First-principles data

compound; space group; system; method; remark; volume [Å^3/atom]; experiment
Tl2NiMnO6; R3; -; r2SCAN+U; -; 11.2; -
Gd(NO3)(OH)2; P2_1; -; RPBE; it relaxed far from the starting structure; 11.8; volume = 10.11 Å³/atom (296 K, diffraction)
Al3BN2P2; P-4m2; -; LAK; -; 13.0; -
MgBrI; P6_3mc; external pressure of 4 GPa; rev-vdW-DF2; -; 26.6; -
Fe3Al2Si3; P-1; -; r²SCAN; -; 12.0; volume = 12.54 Å³/atom (293 K, diffraction)
Ba2CaMnN4; Pbca; -; r²SCAN; -; 17.6; -
Ba2IrAgN; P4/mmm; -; LDA; -; 23.7; -
Sr4Au7Sn9; P-4m2; -; r²SCAN; -; 25.8; -
ScRh2Si; Cmcm; -; r²SCAN; -; 14.9; -
InGa3AsP3; R3m; -; r²SCAN; -; 22.2; -
Ca2Pt2Ga3Ge; Cm; -; r²SCAN; -; 18.9; -
ScGe2TaO8; I-4m2; -; SCAN; -; 11.3; -